Simulation summary

When XA-type Fe$_{2}$NiAl is calculated with PET-OMat-S (machine-learned potential), the V/N is 11.7 Å³ per atom.

We ran r2SCAN+rVV10 on C$_{28}$H$_{16}$Cd$_{2}$N$_{4}$O$_{8}$ (P-1) and found that its V/N is 10.2 Å³ per atom.

When NiCu$_{3}$ (Pmmm) is calculated with DFT (r2SCAN), the V/N is 11.1 Å³ per atom.

We ran DFT (r2SCAN) on GdInTeO6 (P312) and found that its V/N is 13.5 Å³ per atom.

When Pd$_{6}$In$_{2}$SnSb (P-6m2) is calculated with DFT (PBEsol), the V/N is 18.4 Å³ per atom.

We ran DFT (r2SCAN) on A15 V3Si (Pm-3n) and found that its V/N is 12.8 Å³ per atom. When V3Si (Pm-3n) is measured, the volume is 13.03 Å³/atom (diffraction).

When InAl$_{4}$As$_{4}$Sb (I-4m2) is calculated with vdW-DF3-opt1, the V/N is 25.2 Å³ per atom.

We ran DFT (PBEsol) on LaPtPdAu (Pmmm) and found that its V/N is 18.8 Å³ per atom.

When NaSrAs (P-62m) is calculated with hybrid DFT (HSE06), the V/N is 27.1 Å³ per atom. In the lab, NaSrAs (P-62m) shows a volume of 27.04 Å³/atom (diffraction).

When Cu$_{2}$MgIn$_{2}$S$_{5}$ (Cm) is calculated with vdW-DF-cx, the V/N is 21.4 Å³ per atom.

When ordered Ta$_{0.5}$Nb$_{0.5}$Sn$_{2}$ (I422) ((110) biaxial strain, ε = +3%) is calculated with DFT (PBEsol), the V/N is 22.7 Å³ per atom.

We ran r2SCAN+rVV10 on Ba6RhF (C2/m) and found that its V/N is 45.3 Å³ per atom.

When MnTe (Cmc21) is calculated with optB88-vdW+U, the V/N is 33.1 Å³ per atom. In the lab, MnTe (P63/mmc) shows a volume of 26.62 Å³/atom (diffraction).

We ran DFT (r2SCAN) on Sc$_{6}$InS$_{4}$ (Cmcm) and found that its V/N is 19.5 Å³ per atom.

When YRh$_{2}$GeSi (P4/nmm) is calculated with DFT (r2SCAN), the V/N is 16.9 Å³ per atom.

We ran DFT (r2SCAN) on Fe$_{6}$ZnAl (Amm2) and found that its V/N is 12.2 Å³ per atom.